- tetragonal spinel cobalt manganite (CoMn2O4): r2SCAN+U constant-volume heat capacity at 50 K 13.3 J/(mol K), constant-volume heat capacity at 100 K 48.3 J/(mol K), constant-volume heat capacity at 200 K 103.6 J/(mol K), constant-volume heat capacity at 298 K 133.0 J/(mol K), constant-volume heat capacity at 600 K 162.4 J/(mol K), constant-volume heat capacity at 1000 K 170.1 J/(mol K)
- ScVSbO6 in C2/c: r2SCAN+U constant-volume heat capacity at 50 K 15.3 J/(mol K), constant-volume heat capacity at 100 K 54.0 J/(mol K), constant-volume heat capacity at 200 K 124.2 J/(mol K), constant-volume heat capacity at 298 K 164.7 J/(mol K), constant-volume heat capacity at 600 K 206.1 J/(mol K), constant-volume heat capacity at 1000 K 217.8 J/(mol K)
- tetragonal barium manganese arsenide (BaMn2As2) in I4/mmm, no. 139: r2SCAN constant-volume heat capacity at 50 K 46.0 J/(mol K), constant-volume heat capacity at 100 K 87.5 J/(mol K), constant-volume heat capacity at 200 K 112.5 J/(mol K), constant-volume heat capacity at 298 K 119.0 J/(mol K), constant-volume heat capacity at 600 K 123.5 J/(mol K), constant-volume heat capacity at 1000 K 124.0 J/(mol K) [expt.: heat capacity = 130 J/(mol K) (tetragonal ThCr2Si2-type, 300 K, PPMS calorimetry)]
- triclinic iron indium tin oxide Fe2InSnO6 in P1, no. 1: r2SCAN+U constant-volume heat capacity at 50 K 24 J/(mol K), constant-volume heat capacity at 100 K 76 J/(mol K), constant-volume heat capacity at 200 K 155 J/(mol K), constant-volume heat capacity at 298 K 195 J/(mol K), constant-volume heat capacity at 600 K 233 J/(mol K), constant-volume heat capacity at 1000 K 243 J/(mol K)
- Mg2RhIrO8 in Cmmm: r2SCAN constant-volume heat capacity at 50 K 20 J/(mol K), constant-volume heat capacity at 100 K 71 J/(mol K), constant-volume heat capacity at 200 K 163 J/(mol K), constant-volume heat capacity at 298 K 216 J/(mol K), constant-volume heat capacity at 600 K 274 J/(mol K), constant-volume heat capacity at 1000 K 289 J/(mol K)
- double perovskite SnMgLa2O6: r2SCAN constant-volume heat capacity at 50 K 33 J/(mol K), constant-volume heat capacity at 100 K 87 J/(mol K), constant-volume heat capacity at 200 K 163 J/(mol K), constant-volume heat capacity at 298 K 200 J/(mol K), constant-volume heat capacity at 600 K 235 J/(mol K), constant-volume heat capacity at 1000 K 244 J/(mol K)
- Na2PdS2 in Cmc21: r2SCAN constant-volume heat capacity at 50 K 32.0 J/(mol K), constant-volume heat capacity at 100 K 73.5 J/(mol K), constant-volume heat capacity at 200 K 106.0 J/(mol K), constant-volume heat capacity at 298 K 115.5 J/(mol K), constant-volume heat capacity at 600 K 122.5 J/(mol K), constant-volume heat capacity at 1000 K 124.0 J/(mol K)
- triclinic calcium magnesium pyrophosphate (CaMgP2O7) in P-1, no. 2: r2SCAN constant-volume heat capacity at 50 K 22 J/(mol K), constant-volume heat capacity at 100 K 68 J/(mol K), constant-volume heat capacity at 200 K 138 J/(mol K), constant-volume heat capacity at 298 K 178 J/(mol K), constant-volume heat capacity at 600 K 236 J/(mol K), constant-volume heat capacity at 1000 K 258 J/(mol K)